DFT results

| Formula | Symmetry | System | Functional | Remark | Result | experiment |
|---|---|---|---|---|---|---|
| Zn₄MnS₅ | P3m1, no. 156 | - | r²SCAN | - | bulk modulus B 74 GPa | - |
| ZnZrN2 | I41/amd | (001) surface | r²SCAN | - | E_surf 1.0 J m⁻² | - |
| SiH₃F₂NOS | P-1, no. 2 | at 0.5 GPa | HSE06+D3 | - | electron band mass 0.80 m₀ | - |
| hexagonal NbN(10-10)/InGaAs₂(001) [zincblende (100)] Schottky contact | - | - | r2SCAN+rVV10 with HSE06 band edges | this method failed a lab check: a barrier's change between two metals on one substrate | barrier height Φ_Bn 0.72 eV; barrier height Φ_Bp -0.16 eV | - |
| tungsten disulfide | P-6m2, no. 187 | - | LDA+SOC | - | directional harmonic mean hole mass ⟨1/m_h*⟩⁻¹ 0.924 m₀ | WS2 (single layer, P63/mmc): hole mass = 0.39 m_e (monolayer, film, 300 K, parabolic fit of ARPES bands) |
| Dy2Ru2Sn | C2/c | - | r²SCAN | - | G-modulus 41 GPa; elastic modulus 108 GPa | - |
| strontium zinc oxide | I-42d, no. 122 | - | r²SCAN | - | electron DOS effective mass 0.36 m₀; conduction-band effective DOS at 300 K 5.4e+18 cm⁻³; spacing of the two lowest CBs 2.35 eV; hole eff. mass 1.7 m₀; hole density-of-states effective mass 1.9 m₀; hole effective density of states (Nv) at 300 K 6.4e+19 cm⁻³ | - |
| KSr(BH₄)₃ | Pna2₁, no. 33 | - | r²SCAN | - | Froehlich coupling parameter of the electron polaron 8.54; Fröhlich α (holes) 11.2; averaged LO-phonon energy E_LO 32 meV | - |